Computed values

r2SCAN+U, harmonic, at constant volume predicts that Na2CuGaO4 (P2/m) (element: Ga) has a phonon heat capacity at 298 K in the harmonic approximation (r2SCAN+U) of 158.4 J/(mol K).
r2SCAN+U, harmonic, at constant volume predicts that VTaO₅ (P2₁/c, no. 14) (element: V) has a phonon heat capacity at 298 K in the harmonic approximation (r2SCAN+U) of 129.5 J/(mol K).
r2SCAN+U, harmonic, at constant volume predicts that FeCuAg₂O₄ (P2/m, no. 10) has a phonon heat capacity at 298 K in the harmonic approximation (r2SCAN+U) of 161.6 J/(mol K).
r2SCAN+U, harmonic, at constant volume gives α-copper(I) gallium oxide (CuGaO2) a phonon heat capacity at 298 K in the harmonic approximation (r2SCAN+U) of 76.8 J/(mol K).
r2SCAN+U, harmonic, at constant volume predicts that CrCaBa₂O₆ (Fm3̄m, no. 225) has a phonon heat capacity at 298 K in the harmonic approximation (r2SCAN+U) of 206 J/(mol K).
r2SCAN+U, harmonic, at constant volume gives NbCoSr₂O₆ (Fm3̄m, no. 225) a phonon heat capacity at 298 K in the harmonic approximation (r2SCAN+U) of 193 J/(mol K).
harmonic phonons (r2SCAN+U, with PBEsol+U's Born charges) gives cobalt difluoride (CoF₂) (Fm3̄m, no. 225) a phonon heat capacity at 298 K in the harmonic approximation (r2SCAN+U) of 63.9 J/(mol K). Experiment gives CoF2 (P42/mnm) a heat capacity of 68.9 J/(mol K) (298 K).
r2SCAN+U, harmonic, at constant volume predicts that scheelite-type SrMoO4 (I41/a) (element: Sr) has a phonon heat capacity at 298 K in the harmonic approximation (r2SCAN+U) of 114.0 J/(mol K). Experimentally, SrMoO4 (I41/a) has a heat capacity of 117.1 J/(mol K) (298 K).
r2SCAN+U, harmonic, at constant volume gives WO2 (Pna21) a phonon heat capacity at 298 K in the harmonic approximation (r2SCAN+U) of 53.7 J/(mol K). When WO2 (P21/c) is measured, the heat capacity is 56.1 J/(mol K) (298.15 K, evaluated compilation).
r2SCAN+U, harmonic, at constant volume gives CuTlO (C2/c, no. 15) a phonon heat capacity at 298 K in the harmonic approximation (r2SCAN+U) of 66.3 J/(mol K).
r2SCAN+U, harmonic, at constant volume gives MoLi₄O₅ (I4, no. 79) a phonon heat capacity at 298 K in the harmonic approximation (r2SCAN+U) of 184 J/(mol K).
r2SCAN+U, harmonic, at constant volume gives CuLiO₂ (I4₁/amd, no. 141) a phonon heat capacity at 298 K in the harmonic approximation (r2SCAN+U) of 76.4 J/(mol K).